{"compound": "AgIn3P2Te2", "space_group": "P-4m2", "system": "In-site vacancy (V_In), Wyckoff position 2f (0.5, 0.5, 0.28)", "method": "r2SCAN+rVV10 with HSE06 band edges", "remark": "further charges may be stable", "unpaired electron number in the q = -1 state": 0.00, "unpaired electron number in the q = -2 state": 1}
{"compound": "RbSmSe2", "space_group": "R-3m", "method": "GGA-PBEsol", "mean atomic volume [Å^3/atom]": 31.2, "expt.": "volume = 31.26 Å³/atom (153 K, diffraction)"}
{"compound": "K2CdSn", "space_group": "Cmcm", "method": "r²SCAN", "root-mean-square displacement of potassium atoms along a at 298 K [Å]": 0.191, "root-mean-square displacement of potassium atoms along b at 298 K [Å]": 0.197, "root mean square atomic displacement (K, ∥ c, 298 K) [Å]": 0.188, "root-mean-square displacement of cadmium atoms along a at 298 K [Å]": 0.193, "root-mean-square displacement of cadmium atoms along b at 298 K [Å]": 0.152, "root mean square atomic displacement (Cd, ∥ c, 298 K) [Å]": 0.156}
{"compound": "AsSe2", "space_group": "P2_1", "method": "r2SCAN+rVV10", "enthalpy of formation [eV/atom]": -0.09}
{"compound": "Hf3TaC4", "space_group": "P4/mmm", "system": "(110) surface", "method": "r²SCAN", "r2SCAN E_ads(H2O, molecular) [eV]": -0.76}
{"compound": "Zr6In2N", "space_group": "Fm-3m", "system": "(110) surface, ending in half a plane of Zr over Zr2In2N", "method": "r²SCAN", "γ_surf [J/m²]": 1.83}
{"compound": "YAg3Te3(2-1-16) surface", "space_group": "R-3", "system": "top layer Ag2Te2, then AgTe", "method": "r2SCAN+rVV10", "displacement of surface tellurium atoms away from the middle of the slab [Å]": 0.13, "displacement of surface silver atoms away from the middle of the slab [Å]": -0.75}
{"compound": "WCo4Rh4", "space_group": "Cm", "method": "HSE", "electronic density of states near the Fermi level (within about 0.4 eV) [states/eV per atom]": 0.408, "spin polarization around the Fermi energy [%]": -33.70, "largest single-site spin moment (m_max) [μB]": 2.352}